Computed values

1T-hafnium disulfide (P-3m1), isolated sheet, 2L; r²SCAN+D3(BJ); cleavage energy: 0.3 J/m²
K2O6SbTa (Fm-3m); DFT-r2SCAN; density: 6.30 g/cm³; energy above competing phases: 14 meV/atom; cohesive energy: 5.24 eV/atom
LiBr3·2H2O (P1); DFT-r2SCAN; electronic permittivity: 3.25
Hf4SiZn (P4/mcc), wavelength: 1064, thickness: 10; DFT-r2SCAN; least plasma energy over polarisations: 2.70 eV; ratio of the second-greatest to the greatest of the three principal plasma energies: 0.61; reflectance at 1064 nm: 61 %; plasmonic quality −ε1/ε2 at 1064 nm: 0.09; lightness L*: 78; redness a*: 0.00
Al2AsBP2 (P3m1); PET-MAD-S 1.6 (machine-learned potential); volume: 18 Å³ per atom
F2O3P4Si2 (P-1); r²SCAN+rVV10; volume: 17 Å³ per atom
InS (P63/mmc), started as P63/mmc; DFT-HSE06; calculated band gap: 1.6 eV [experiment: InS (orthorhombic, Pnnm): band gap = 1.9 eV]
Cl6KLiPb (R3); r²SCAN+rVV10; density: 3.17 g/cm³; energy above competing phases: 85 meV/atom; cohesive energy: 2.96 eV/atom
PbSn (R-3m), (10-10) plane strained biaxially by +3%; DFT (LDA); calculated band gap: 0.0 eV
lonsdaleite germanium; GFN1-xTB (tight binding); volume: 24 Å³ per atom [experiment: Ge (Fd-3m): volume = 22.63 Å³/atom (diffraction)]
Cu6IrRh (P-6m2); DFT-PBEsol (remark: without LO-TO splitting); top optical phonon: 264 cm⁻¹
BRh6Y2 (Fm-3m); DFT-PBE; density: 9.65 g/cm³; energy above competing phases: -25 meV/atom; cohesive energy: 6.15 eV/atom; states at Fermi level: 0.70 per eV per atom
GaAl2P3 (I-4m2), -0.8% uniaxial strain along [001]; DFT-PBEsol; volume: 20 Å³ per atom
Ge4NbW (P4/mmm); DFT-PBEsol; resistivity at 300 K: 19 μΩ cm
copper(I) perrhenate (CuReO4) (I-4); r²SCAN+rVV10; energy of formation: -1.4 eV per atom
W3SO12 (P4mm), at 4 GPa; DFT-PBEsol; lattice constant a: 7.124 Å; lattice constant c: 4.019 Å; density: 6.315 g/cm³; mean distance to the nearest neighbour: 1.710 Å; mean distance from the S site to its 5 nearest neighbours: 1.622 Å
GdH12LaN6 (R-3); the learned potential PET-OMATPES, at its own relaxed structure and not DFT's; volume in a learned potential, at its own relaxed structure: 9.78 Å³ per atom; formation energy in a learned potential, at its own relaxed structures: -0.629 eV per atom; energy above rivals in a learned potential, at its own relaxed structures: -29 meV per atom
HfN3Ta4 (R-3m); DFT-PBE; volume: 13 Å³ per atom
cubic barium chloride; optB88-vdW; volume: 33 Å³ per atom [experiment: volume = 32.95 Å³/atom (diffraction)]
LuCu2 (P6/mmm); DFT-PBE; density: 9.54 g/cm³; energy above competing phases: 25 meV/atom; cohesive energy: 3.99 eV/atom; states at Fermi level: 0.49 per eV per atom
BaTiO3 (Amm2); DFT-HSE06; calculated smallest direct gap: 4.415 eV [experiment: BaTiO3 (P4mm): smallest direct gap = 3.05 eV (298 K, optical absorption)]
ruthenium diselenide (RuSe2) (Pnnm); PET-OMAD-S (machine-learned potential); volume: 18 Å³ per atom [experiment: RuSe2 (Pa-3): volume = 17.41 Å³/atom (diffraction)]
C2N2Nb3Ti (P3m1); PET-OMAD-S (machine-learned potential); shear modulus (Hill average): 102.7 GPa; Young's modulus (Hill average): 272.6 GPa; elastic constant C11: 452.9 GPa; elastic constant C12: 143.8 GPa; elastic constant C13: 143.5 GPa; elastic constant C33: 627.0 GPa
Cl3CsHg (I4/mcm), start: r²SCAN; G0W0@r²SCAN; least direct gap by G0W0 from r2SCAN: 2.03 eV; excess of the least direct gap over the band gap by G0W0 from r2SCAN: 0.15 eV
KN2Na2Ni2 (P4/mbm); r²SCAN+rVV10; width of the clear window above the lowest plasmon: 0.55 eV; width of the hyperbolic range of photon energy: 3.18 eV; chroma C*: 3; lightness L*: 69; redness a*: 2; yellowness b*: -3
As3Fe5Th (P2_1/m); the learned potential PET-OMATPES, at its own relaxed structure and not DFT's; volume in a learned potential, at its own relaxed structure: 15.41 Å³ per atom; formation energy in a learned potential, at its own relaxed structures: -0.331 eV per atom; energy above rivals in a learned potential, at its own relaxed structures: 112 meV per atom
sodium iodide (NaI) (Fm-3m), at a pressure of 2 GPa; DFT-PBE; mean electron mass: 0.26 electron masses
BeK2O10Si4 (P2_1/c); DFT-r2SCAN; net moment: 0.0 μB per atom
cubic rubidium cadmium fluoride; DFT-r2SCAN; density: 4.92 g/cm³; cohesive energy: 3.60 eV/atom [experiment: density = 4.971 g/cm³ (perovskite (cubic), 298 K, X-ray)]
NbN (I41md); PET-OMAD-S (machine-learned potential) (remark: without LO-TO splitting); top optical phonon: 530 cm⁻¹
MnNiTe4Zn2 (Pmm2); DFT-PBE (remark: doubtful); volume: 28 Å³ per atom
In2SSe (Pmma); r²SCAN+rVV10; mean electron mass: 0.29 electron masses